YMnO3 (hexagonal, P63cm, Z = 6, diffraction) by measurement -> volume of the conventional unit cell 372 Å³
ThTe (Pm-3m, 2 atoms per cell, diffraction) by measurement -> volume of the conventional unit cell 56.05 Å³
Sm3Si6N11 (tetragonal, P4bm, 40 atoms per cell) by measurement -> volume of the conventional unit cell 482.9 Å³
TmNi2B2C (I4/mmm, Z = 2, 295 K, neutron diffraction) by measurement -> volume of the conventional unit cell 128.7 Å³
KLaS2 (R-3m, hexagonal axes, 12 atoms per cell, 300 K, diffraction) by measurement -> volume of the conventional unit cell 345.5 Å³
YLiF4 (tetragonal, I41/a, 24 atoms per cell, single crystal) by measurement -> volume of the conventional unit cell 288.2 Å³
Ba3Zn5In2O11 (F-43m, Z = 8, diffraction) by measurement -> volume of the conventional unit cell 2384 Å³
YCo2 (Fd-3m, Z = 8, diffraction) by measurement -> volume of the conventional unit cell 375.6 Å³
ZrAl3 (D0_23, I4/mmm, 16 atoms per cell) by measurement -> volume of the conventional unit cell 277.6 Å³
La4Ge3S12 (Ge3La4S12 type, R3c, Z = 6, hexagonal axes, X-ray diffraction) by measurement -> volume of the conventional unit cell 2640 Å³
NdTaO4 (I41/a, 24 atoms per cell, diffraction) by measurement -> volume of the conventional unit cell 331.4 Å³
Sr2Fe2H2OF10 (Cmce, 136 atoms per cell, diffraction) by measurement -> volume of the conventional unit cell 1680 Å³